Computed values

| compound | symmetry | system | method | remark | result | lab value |
|---|---|---|---|---|---|---|
| orthorhombic strontium hafnate (010) grown on face-centered cubic rhodium (100) | - | - | r2SCAN+rVV10 | this method missed its lab check | out-of-plane optical permittivity ε$_∞$,⊥ of the film 4.09 | - |
| ikunolite (Bi$_4$S$_3$) | R$\bar{3}$m, no. 166 | - | optB86b-vdW | - | V/N 28 Å^3/atom | volume 27.83 Å³/atom (diffraction) |
| AlAs$_{0.5625}$P$_{0.25}$Sb$_{0.1875}$/germanium interface, coherently strained to (110)-oriented Ge | - | - | HSE06+SOC | - | barrier height for holes going from AlAs$_{0.5625}$P$_{0.25}$Sb$_{0.1875}$ to Ge -0.945 eV; calculated energy gap of AlAs$_{0.5625}$P$_{0.25}$Sb$_{0.1875}$ 1.558 eV; calculated energy gap of Ge 0.716 eV | - |
| Ag3 P6 Si3 Sn2 | I$\bar{4}$3m, no. 217 | S-for-P substitution, under the most favorable growth conditions for the defect | r2SCAN with HSE06 band edges | - | defect formation energy at the valence band maximum (q = +1) 1.08 eV; defect formation energy at the valence band maximum (q = 0) 1.39 eV; defect formation energy at the valence band maximum (q = -1) 1.88 eV | - |